cubic AlCo2Ge (Fm-3m) / RPA@PBEsol (remark: doubtful: it includes the strain energy of another functional's geometry) / ΔEf -0.24 eV per atom
orthorhombic Fe2Hf2Zn (Immm) / SevenNet-l3i5 (machine-learned potential) / ΔEf -0.34 eV per atom
K2Hg2TeO6 (C2/m) / DFT (r2SCAN) / ΔEf -1.10 eV per atom
triclinic Be3S2Se4Zn3 (P1) / DFT (r2SCAN) / ΔEf -0.94 eV per atom
tetragonal Se4Ta (P4/mcc) / DFT (r2SCAN) / ΔEf -0.55 eV per atom
Rb2Yb2SbP (P4mm) / r²SCAN+rVV10 / ΔEf -0.93 eV per atom
La6CuAg5 (Cmmm) / DFT (r2SCAN) / ΔEf -0.23 eV per atom
tetragonal Ga2N4ScY (P4/mmm) / DFT (PBEsol) / ΔEf -0.84 eV per atom
triclinic C36H34N2NiO6 (P-1) / r²SCAN+rVV10 / ΔEf -0.18 eV per atom
monoclinic AgF5Ir (C2/c) / DFT (r2SCAN) / ΔEf -1.53 eV per atom
perovskite potassium zinc fluoride / DFT (r2SCAN) / ΔEf -2.84 eV per atom
orthorhombic Hf7Si (Pnma) / DFT (r2SCAN) / ΔEf -0.15 eV per atom
Heusler Co2FeSi / r²SCAN0 / ΔEf -0.50 eV per atom [experiment: formation enthalpy -154 kJ/mol (powder, 298 K, high-temperature direct synthesis calorimetry)]
Ti3Mo3Si4 (Amm2) / hybrid DFT (HSE06) (remark: doubtful: it includes the strain energy of another functional's geometry) / ΔEf -0.66 eV per atom
cubic Cr3Fe (Pm-3n) / DFT (r2SCAN) / ΔEf 0.30 eV per atom
monoclinic Ni5Sb5V3 (C2) / DFT (r2SCAN) / ΔEf -0.26 eV per atom